DFT results

At the r²SCAN level, tetragonal Hf4Ni15Ga (space group P4/mmm, No. 123) shows an energy above the ground-state hull of 13 meV per atom, a cohesive energy per atom of 5.35 eV atom⁻¹, a DOS(EF) of 0.24 per eV per atom, a bare linear specific-heat coefficient γb of 11.4 mJ/(mol K²), a density of 11.26 g/cm³ and a SOC-corrected formation energy of -0.448 eV atom⁻¹.
At the r²SCAN level, rhombohedral La3MgZn8 (space group R3m, No. 160) shows an energy above the ground-state hull of 83 meV per atom, a cohesive energy per atom of 2.39 eV atom⁻¹, a DOS(EF) of 0.42 per eV per atom, a bare linear specific-heat coefficient γb of 11.9 mJ/(mol K²) and a density of 6.65 g/cm³.
At the r²SCAN level, Ca3AuAl3Si2 (space group P-62m) shows an energy above the ground-state hull of 0.0 meV per atom, a cohesive energy per atom of 3.91 eV atom⁻¹, a DOS(EF) of 0.13 per eV per atom, a bare linear specific-heat coefficient γb of 2.70 mJ/(mol K²), a density of 4.13 g/cm³ and a SOC-corrected formation energy of -0.614 eV atom⁻¹.
According to r²SCAN, monoclinic Zn7Ga5 (space group C2/m, No. 12) has an energy above the ground-state hull of 94 meV per atom, a cohesive energy per atom of 1.95 eV atom⁻¹, a DOS(EF) of 0.27 per eV per atom, a bare linear specific-heat coefficient γb of 7.7 mJ/(mol K²) and a density of 7.03 g/cm³.
At the r2SCAN+rVV10 level, Ga2O3 glass (remark: a learned potential made the glass) shows a phonon contribution to the entropy at 300 K of 2.27 k_B per atom and a ZPE of 71.5 meV per atom.
At the PBEsol+DMFT at 600 K with a fixed double counting level, monoclinic Fe9Al13Ge2 (space group C2/m, No. 12) (double counting: fixed, bands: pbesol, kelvin: 600) shows a magnetic-ion character at the poorer band edge in DMFT, set to 0 if gapless or if a wide band determines the gap of 0.00 % and an electronic heat capacity coefficient by DMFT of 14 mJ/(mol K²).
According to r²SCAN, TaVW2 (space group Fm-3m) has an energy above the ground-state hull of 93 meV per atom, a cohesive energy per atom of 7.18 eV atom⁻¹, a DOS(EF) of 0.81 per eV per atom, a bare linear specific-heat coefficient γb of 7.64 mJ/(mol K²), a density of 15.89 g/cm³ and a SOC-corrected formation energy of -0.029 eV atom⁻¹.
According to r2SCAN+rVV10, tetragonal Ca10Bi4O3 (space group I4/mmm, No. 139) has an energy above the ground-state hull of 82 meV per atom, a cohesive energy per atom of 4.16 eV atom⁻¹, a DOS(EF) of 0.38 per eV per atom, a bare linear specific-heat coefficient γb of 15.3 mJ/(mol K²), a density of 5.21 g/cm³ and a SOC-corrected formation energy of -1.730 eV atom⁻¹.
At the r²SCAN level, rhombohedral Ti4C3N (space group R-3m, No. 166) shows an energy above the ground-state hull of 6 meV per atom, a cohesive energy per atom of 7.04 eV atom⁻¹, a DOS(EF) of 0.18 per eV per atom, a bare linear specific-heat coefficient γb of 3.36 mJ/(mol K²) and a density of 5.03 g/cm³.
According to r²SCAN, orthorhombic Ca28Ga11 (space group Imm2, No. 44) has an energy above the ground-state hull of 0.0 meV per atom, a cohesive energy per atom of 2.66 eV atom⁻¹, a DOS(EF) of 0.16 per eV per atom, a bare linear specific-heat coefficient γb of 15.2 mJ/(mol K²) and a density of 2.62 g/cm³.
At the PET-MAD, harmonic, on a structure that the potential relaxed and DFT didn't level, LaAu3Zn5 (space group Pnma) shows an upper-to-lower edge frequency ratio of the lowest phonon band gap (machine-learning potential, 1 if no gap) of 1, a vibrational zero-point energy calculated with a machine learning force field of 19.9 meV per atom and a vibrational entropy at 298 K from a machine-learning potential of 401.4 J/(mol K).
According to PBEsol+DMFT, tetragonal SrRhGa (space group P4/nmm, No. 129) has a Sommerfeld coefficient of 2.043 mJ/(mol K²).
According to r²SCAN, tetragonal Y2RhZn (space group P4/mmm, No. 123) has an energy above the ground-state hull of 20 meV per atom, a cohesive energy per atom of 4.42 eV atom⁻¹, a DOS(EF) of 0.60 per eV per atom, a bare linear specific-heat coefficient γb of 5.68 mJ/(mol K²) and a density of 6.75 g/cm³.
At the PBEsol+DMFT level, cubic Ru3Ge (space group Fm-3m, No. 225) (on the lattice of Co3Ge) shows a Sommerfeld coefficient of 16.980 mJ/(mol K²).
According to r2SCAN, quasi-harmonic to first order, at constant pressure, with the electrons' part, if any, tetragonal beryllium silicon nitride (BeSiN2) (space group P-4m2, No. 115) has a constant-pressure heat capacity Cp at 300 K computed with the r2SCAN functional of 50.4 J/(mol K).
According to PBEsol+DMFT, a (10-11)-oriented hexagonal Ti2Ta surface (space group P6/mmm, No. 191) (4.5 Å film) has a Sommerfeld coefficient of 15.528 mJ/(mol K²).
At the r²SCAN level, ThPd (space group Pnma) shows an energy above the ground-state hull of 0.0 meV per atom, a cohesive energy per atom of 5.79 eV atom⁻¹, a DOS(EF) of 0.83 per eV per atom, a bare linear specific-heat coefficient γb of 3.92 mJ/(mol K²), a density of 11.51 g/cm³ and a SOC-corrected formation energy of -0.785 eV atom⁻¹.
At the PBEsol+DMFT level, K2YRuO6 (space group Fm-3m) shows a Sommerfeld coefficient of 16.72 mJ/(mol K²).
At the r2SCAN+rVV10 level, aluminum hafnium silicon oxide glass (Al0.47Hf0.35Si0.18O1.765) (remark: a learned potential made the glass) shows a phonon contribution to the entropy at 300 K of 1.94 k_B per atom and a ZPE of 84.6 meV per atom.
At the r2SCAN+U level, monoclinic Sr4YTi5O15 (space group C2/m, No. 12) shows an energy above the ground-state hull of 39 meV per atom, a DOS(EF) of 0.15 per eV per atom, a bare linear specific-heat coefficient γb of 9.0 mJ/(mol K²) and a density of 5.14 g/cm³.
At the GGA-PBEsol level, tetragonal SrSiN2 (space group I-42d, No. 122) shows a lowest optical phonon frequency at Γ (imaginary shown as negative) of 141.0 cm-1, an average high-frequency dielectric constant of 5.204, a directionally averaged linear coefficient of thermal expansion (CTE) at 300 K of 8.010 ppm/K, a Grüneisen γ(300 K) of 1.424, a Cp at 300 K of 70.28 J/(mol K) and a third-law entropy at 298.15 K of 73.24 J/(mol K).
According to r2SCAN+rVV10, rhombohedral Ba8Pt3Ag (space group R-3m, No. 166) has an energy above the ground-state hull of 25 meV per atom, a cohesive energy per atom of 3.81 eV atom⁻¹, a DOS(EF) of 0.73 per eV per atom, a bare linear specific-heat coefficient γb of 20.5 mJ/(mol K²), a density of 5.48 g/cm³ and a SOC-corrected formation energy of -0.492 eV atom⁻¹.
At the r2SCAN+rVV10, quasi-harmonic to first order, at constant pressure, with the electrons' part, if any level, rhombohedral Zn3BeS4 (space group R3m, No. 160) shows a constant-pressure heat capacity Cp at 300 K computed with the r2SCAN functional of 174.4 J/(mol K).
At the r2SCAN, quasi-harmonic to first order, at constant pressure, with the electrons' part, if any level, monoclinic BaCuN (space group C2/c, No. 15) shows a constant-pressure heat capacity Cp at 300 K computed with the r2SCAN functional of 66.9 J/(mol K).
Measurements on Ba (P63/mmc) find a heat capacity of 26.4 J/(mol K) (II, 298 K). Measurements on Ba (Im-3m) find a linear thermal expansion coefficient of 20.6 10⁻⁶/K (298 K, CRC Handbook value) and a linear thermal expansion coefficient of 19 10⁻⁶/K (mean, mostly over 0-100 C). Measurements on Ba (bcc, Im-3m) find a Grüneisen parameter of 0.86. According to GGA-PBEsol, hcp barium (Ba) (started as hcp) has a lowest optical phonon frequency at Γ (imaginary shown as negative) of 27.87 cm-1, a directionally averaged linear coefficient of thermal expansion (CTE) at 300 K of 17.25 ppm/K, a CTE perpendicular to c at 300 K of 16.70 ppm/K, a c-axis coefficient of thermal expansion (CTE) at 300 K of 18.34 ppm/K, a Grüneisen γ(300 K) of 0.588 and a Cp at 300 K of 26.18 J/(mol K).
According to r2SCAN+rVV10, orthorhombic CsCe2Se5 (space group Cmcm, No. 63) has an energy above the ground-state hull of 11 meV per atom, a cohesive energy per atom of 4.63 eV atom⁻¹, a DOS(EF) of 1.01 per eV per atom, a bare linear specific-heat coefficient γb of 19.12 mJ/(mol K²) and a density of 5.25 g/cm³.
At the r²SCAN level, monoclinic Sc3MgO (space group Pm, No. 6) shows an energy above the ground-state hull of 80 meV per atom, a cohesive energy per atom of 4.57 eV atom⁻¹, a DOS(EF) of 0.76 per eV per atom, a bare linear specific-heat coefficient γb of 8.95 mJ/(mol K²) and a density of 2.92 g/cm³.
According to r2SCAN+rVV10, orthorhombic TiSnS3 (space group Pnma, No. 62) has a heat capacity Cv at 50 K of 32.0 J/(mol K), a heat capacity Cv at 100 K of 67.5 J/(mol K), a heat capacity Cv at 200 K of 103.0 J/(mol K), a heat capacity Cv at 298 K of 114.0 J/(mol K), a heat capacity Cv at 600 K of 122.0 J/(mol K) and a heat capacity Cv at 1000 K of 123.5 J/(mol K).
According to r²SCAN, RbFeIrAs2 (space group I-4m2) has an energy above the ground-state hull of 41 meV per atom, a cohesive energy per atom of 4.09 eV atom⁻¹, a DOS(EF) of 0.12 per eV per atom, a bare linear specific-heat coefficient γb of 1.40 mJ/(mol K²), a density of 7.15 g/cm³ and a SOC-corrected formation energy of -0.422 eV atom⁻¹.
According to r²SCAN, monoclinic ScPtZn3 (space group P21/m, No. 11) has an energy above the ground-state hull of 36 meV per atom, a cohesive energy per atom of 3.43 eV atom⁻¹, a DOS(EF) of 0.23 per eV per atom, a bare linear specific-heat coefficient γb of 2.65 mJ/(mol K²), a density of 9.13 g/cm³ and a SOC-corrected formation energy of -0.593 eV atom⁻¹.
According to r²SCAN, hexagonal Ta4AuC2As (space group P-6m2, No. 187) has an energy above the ground-state hull of 35 meV per atom, a cohesive energy per atom of 7.24 eV atom⁻¹, a DOS(EF) of 0.25 per eV per atom, a bare linear specific-heat coefficient γb of 4.80 mJ/(mol K²), a density of 14.61 g/cm³ and a SOC-corrected formation energy of -0.574 eV atom⁻¹.
According to r²SCAN, trigonal Nb3V8Sn (space group P3m1, No. 156) has an energy above the ground-state hull of 53 meV per atom, a cohesive energy per atom of 5.04 eV atom⁻¹, a DOS(EF) of 0.86 per eV per atom, a bare linear specific-heat coefficient γb of 24.4 mJ/(mol K²), a density of 7.34 g/cm³ and a SOC-corrected formation energy of -0.041 eV atom⁻¹.